Simulation summary

Task: estimate the r²SCAN result for Cs2VCl4Br2 in I4/mmm.
Answer: formation energy -1.81 eV/atom

Task: estimate the EAM (force field) result for Mo4Pt3Ag in Cmm2, no. 35.
Answer: lowest optical phonon at the zone centre (negative if imaginary) 43.85 cm⁻¹

Q: What does r²SCAN give for K3Gd(BO3)2 in Pnnm, no. 58?
A: The field gradient Vzz (Gd) is 1.46 ×10²¹ V/m², the field gradient's asymmetry (Gd) is 0.73, the quadrupole coupling size (Gd) is 44.9 MHz, the highest NQR line (Gd) is 24.3 MHz, the field gradient Vzz (B) is 2.64 ×10²¹ V/m² and the field gradient's asymmetry (B) is 0.00.

Q: What does r²SCAN give for Hf3ZrN2 in C2/m, no. 12?
A: The unscreened plasma energy of free electrons is 3.40 eV, the least unscreened plasma energy over polarisations is 2.86 eV, the lowest plasmon is 16.62 eV, the sunlight absorbed by an opaque piece is 52 %, the daylight through a 10 nm film is 31 % and the width of hyperbolic range is 0.00 eV.

Task: estimate the r2SCAN+rVV10 result for Rb3Y3PuS8 in R-3m, no. 166.
Answer: site moments (Pu) 4.00 μB

Task: estimate the r2SCAN with HSE06 band edges result for a vacant Hg site in Cu2HgIn2S5 in Cm, no. 8 (optimal growth conditions for forming the defect) (remark: further charges may be stable).
Answer: formation energy with Fermi level at valence band top (charge -1) 1.20 eV and formation energy with Fermi level at valence band top (charge -2) 1.90 eV

Task: estimate the r²SCAN result for Cs3Ge9(NH3)2 in P2_1/c, no. 14.
Answer: energy above hull 11 meV/atom, cohesive energy 3.26 eV/atom and density 3.71 g/cm³

Q: What does rVV10 give for a 2D form of NiO2 in P6_3mc, no. 186 (3 monolayers)?
A: The cleavage energy is 0.47 J/m2.

Q: What does r2SCAN shifted to the HSE06 gap give for Cs2AgNbO4 in I-4?
A: The refractive index at 589 nm (across c) is 1.87 and the refractive index at 589 nm (along c) is 1.86.

Q: What does r²SCAN give for La6Pt2In in C2/m?
A: The absorption of a small sphere in water (400 to 700 nm) is 19 μm²/μm³ and the absorption of a small sphere in water (700 to 1350 nm) is 4.5 μm²/μm³.

Q: What does r²SCAN give for Mg2ScSbO6 in R-3, no. 148?
A: The bulk modulus is 159 GPa.

Q: What does PET-OMAD-S (machine-learned potential) give for Sc2Ti2SiGe in Imma, no. 74?
A: The transverse speed of sound in a polycrystal is 3.504 km/s and the elastic Debye temperature is 444.0 K.

Q: What does r²SCAN give for Sc2CoAuGa4 in Amm2?
A: The mean interband ε2 from 800 to 2500 nm is 28.

Q: What does r²SCAN give for AgSb3O6 in P2/m, no. 10 (cell parameters taken from AgBi3O6)?
A: The lowest optical phonon at the zone centre (negative if imaginary) is -171.6 cm⁻¹.

Task: estimate the r2SCAN+U+rVV10 result for KTlCo2Cl6 in C2/c.
Answer: magnetic moment 0.00 μB/atom

Q: What does r2SCAN with HSE06 band edges give for the interface between NiSi and Si(001), with segregated Pt (remark: this method failed its lab check)?
A: The electron barrier is 0.61 eV and the hole barrier is 0.50 eV.

Task: estimate the r²SCAN result for Sc3ZnGa2 in P-3m1, no. 164 (remark: metallic, and in good metals electrons carry most of the heat).
Answer: bulk over shear modulus 1.82, longitudinal sound speed 5.38 km/s, transverse sound speed 3.03 km/s, mean sound speed 3.38 km/s, Debye temperature 380 K and minimum lattice thermal conductivity 0.91 W/(m K)

Task: estimate the r²SCAN result for Ca2MgIr3Si4 in P-4m2, no. 115.
Answer: field gradient Vzz (Ca) 1.57 ×10²¹ V/m², field gradient's asymmetry (Ca) 0.33, quadrupole coupling size (Ca) 1.55 MHz, highest NQR line (Ca) 0.328 MHz, field gradient Vzz (Mg) 1.11 ×10²¹ V/m² and field gradient's asymmetry (Mg) 0.00

Task: estimate the DD-RSH-CAM with spin-orbit coupling result for Tl2BiP2S7 in C2/c (on the r2SCAN+rVV10 structure).
Answer: theoretical least direct gap 2.76 eV

Task: estimate the HSE result for SrHgGeSe4 in Ama2, no. 40 (at 2 gigapascals).
Answer: theoretical band gap 1.96 eV
When SrHgGeSe4 (Ama2) at ambient pressure is measured, the band gap is 2.42 eV (powder).

Task: estimate the PBEsol+DMFT result for D03 Mn3Ga in Fm-3m (at 4 GPa).
Answer: largest lasting moment of a d shell in the paramagnet 2.819 μB and largest instantaneous moment of a d shell 3.180 μB

Q: What does r²SCAN give for RhPd4Pt5 in P4/mmm, no. 123?
A: The nearest neighbours (Rh–Pt) is 2.73 Å, the nearest neighbours (Pd–Pd) is 2.76 Å and the nearest neighbours (Pt–Pt) is 2.76 Å.

Q: What does HSE06+D3(BJ) give for a 2D form of Hf2TaSe6 in R-3, no. 148 (4 monolayers)?
A: The work function is 4.95 eV.

Q: What does r²SCAN give for the (001) face of Y3FeNi in C2/m, no. 12?
A: The work function is 3.18 eV.

Q: What does r²SCAN give for Sb on the In site in chalcopyrite CuInSe2 in I-42d, no. 122 (1 in every 8 substituted)?
A: The lattice constant a is 5.832 Å, the lattice constant c is 11.70 Å, the mean distance from the doped site to its 4 nearest neighbours is 2.779 Å and the change in volume per atom is 1.268 %.

Task: estimate the r2SCAN+rVV10 result for trigonal MgCl2(0001) covered by hexagonal Si3N4(0001).
Answer: work of separation 0.256 J/m², shortest distance across 3.20 Å and interface dipole 0.538 eV

Q: What does WC give for Fe4CuAl5 in P4/mmm, no. 123?
A: The density of states within about 0.2 eV of the Fermi level is 0.896 states/eV per atom, the spin polarisation near the Fermi level is -51.35 % and the largest spin moment on one atom is 0.758 μB.

Task: estimate the r2SCAN + spin-orbit coupling result for holes in YScO3 in P63cm.
Answer: highest power factor over relaxation time (300 K) 14 ×10¹⁰ W/(m K² s) and highest power factor over relaxation time (600 K) 20 ×10¹⁰ W/(m K² s)

Q: What does r²SCAN give for La3MgRh8 in R3m, no. 160?
A: The field gradient Vzz (Mg) is -0.20 ×10²¹ V/m², the field gradient's asymmetry (Mg) is 0.00, the quadrupole coupling size (Mg) is 0.986 MHz and the highest NQR line (Mg) is 0.296 MHz.

Task: estimate the r2SCAN+rVV10 result for YInSe3 in P3m1, no. 156 (for T = 600 K).
Answer: lattice thermal conductivity 2.6 W/(m K), isotopically pure lattice thermal conductivity 2.6 W/(m K), lattice thermal conductivity in 100 nm grains 2.0 W/(m K), lattice thermal diffusivity 1.8 mm²/s, isochoric heat capacity 1.43 MJ/(m³ K) and heat capacity weighted anharmonic linewidth percent of frequency 3.0

Task: estimate the GGA-PBEsol result for Sr2CdSe2F2 in P-4m2, no. 115 (cell parameters taken from Ba2CdSe2F2).
Answer: static dielectric constant 19.3

Q: What does r2SCAN+rVV10 give for Ca6RhBi2 in P-62m?
A: The bulk modulus is 39 GPa.